DFT results

r²SCAN+D4 gives monoclinic Cs3Bi3Se5S (Cm) an average high-frequency dielectric constant of 7.849 and a static refractive index n(0) averaged over directions of 2.802.

r²SCAN predicts that orthorhombic LaSCl (Pnma) has an average high-frequency dielectric constant of 5.672 and a static refractive index n(0) averaged over directions of 2.382.

r²SCAN+D3(BJ)-ATM predicts that tetragonal Na2KPO4 (I-42m) has an average high-frequency dielectric constant of 2.298, a static refractive index n(0) averaged over directions of 1.516 and an extraordinary minus ordinary refractive index of 0.012.

r²SCAN+D3(BJ)-ATM predicts that rhombohedral LiLuSiCO6 (R3) has an average high-frequency dielectric constant of 2.990, a static refractive index n(0) averaged over directions of 1.729 and an extraordinary minus ordinary refractive index of -0.133.

AM05 predicts that Sr2OPo (P4/nmm) has an average high-frequency dielectric constant of 6.094, a static refractive index n(0) averaged over directions of 2.469 and an extraordinary minus ordinary refractive index of -0.165.

GGA-PBEsol gives tetragonal CdGa2Te4 (P-42m) (remark: doubtful) an average high-frequency dielectric constant of 10.82 and a static refractive index n(0) averaged over directions of 3.289. Experiment gives CdGa2Te4 (I-4) a refractive index of 3 (spectroscopic ellipsometry).

GGA-PBEsol gives tetragonal MgTl2SiSe4 (I-42m) (on the lattice of MgTl2SiTe4) (remark: doubtful) an average high-frequency dielectric constant of 7.843 and a static refractive index n(0) averaged over directions of 2.800.

BLYP gives tetragonal Ca4BiTe2Cl (I4/mmm) (remark: doubtful) an average high-frequency dielectric constant of 6.944 and a static refractive index n(0) averaged over directions of 2.635.

GGA-PBEsol gives tetragonal BeAg2GeSe4 (I-4) (remark: doubtful) an average high-frequency dielectric constant of 10.54 and a static refractive index n(0) averaged over directions of 3.246.

GGA-PBEsol predicts that monoclinic CsRb2InBr3Cl (Pm) (+1.6% biaxial strain in the (001) plane, other dimensions held) has an average high-frequency dielectric constant of 3.027 and a static refractive index n(0) averaged over directions of 1.740.

GGA-PBEsol predicts that monoclinic Au2TeS3 (Cc) (remark: doubtful) has an average high-frequency dielectric constant of 14.47 and a static refractive index n(0) averaged over directions of 3.804.

GAM gives InAl4P4Sb (R3m) (remark: doubtful) an average high-frequency dielectric constant of 8.682 and a static refractive index n(0) averaged over directions of 2.946.

r²SCAN predicts that trigonal CsPbSbBr6 (P312) has an average high-frequency dielectric constant of 3.391, a static refractive index n(0) averaged over directions of 1.841 and an extraordinary minus ordinary refractive index of -0.222.

r²SCAN+D4 predicts that orthorhombic La2SeSCl2 (Pmn21) has an average high-frequency dielectric constant of 6.025 and a static refractive index n(0) averaged over directions of 2.455.

GGA-PBEsol gives Ac2NOBr (P3m1) an average high-frequency dielectric constant of 5.269 and a static refractive index n(0) averaged over directions of 2.295.

GGA-PBEsol predicts that AuSiAs (R3m) (+3% uniaxial strain along [11-20], other dimensions held) (remark: doubtful) has an average high-frequency dielectric constant of 13.12 and a static refractive index n(0) averaged over directions of 3.623.

r²SCAN+D4 gives MgZnCd2S3Se (Cm) an average high-frequency dielectric constant of 5.189 and a static refractive index n(0) averaged over directions of 2.278.

r²SCAN+D3(BJ) predicts that monoclinic K2Ti2O5 (C2/m) has an average high-frequency dielectric constant of 3.369 and a static refractive index n(0) averaged over directions of 1.835.